Calculated properties

Calculations on AuPt (R-3m) with GGA-PBE (remark: without LO-TO splitting) yield an ω_max(Γ) of 165 cm^-1. Calculations on zinc-blende CdS (F-43m) with GGA-PBEsol (remark: without LO-TO splitting) yield an ω_max(Γ) of 235 cm^-1. As measured, CdS (F-43m) has a highest zone-centre phonon of 246 cm⁻¹ (film, 4.1 nm, 100 K, in situ resonant Raman). With GGA-PBEsol, we obtain for marcasite-type FeSe2 (Pnnm) (remark: without LO-TO splitting) an ω_max(Γ) of 327 cm^-1. Calculations on NbIr (P4/mmm) with LDA (remark: without LO-TO splitting) yield an ω_max(Γ) of 210 cm^-1. Calculations on MoN2Nb (Imm2) with PET-MAD-S 1.6 (machine-learned potential) (remark: without LO-TO splitting) yield an ω_max(Γ) of 503 cm^-1. With GGA-PBE, we obtain for C2SiZr (R3m) (remark: without LO-TO splitting) an ω_max(Γ) of 748 cm^-1. Calculations on S3Sc2 (C2/m) with HSE (remark: without LO-TO splitting) yield an ω_max(Γ) of 364 cm^-1. With GGA-PBEsol, we obtain for SrZn2P2 (P-3m1) (remark: without LO-TO splitting) an ω_max(Γ) of 299 cm^-1. In the lab, SrZn2P2 (P-3m1) shows a highest zone-centre phonon of 313 cm⁻¹ (film, Raman).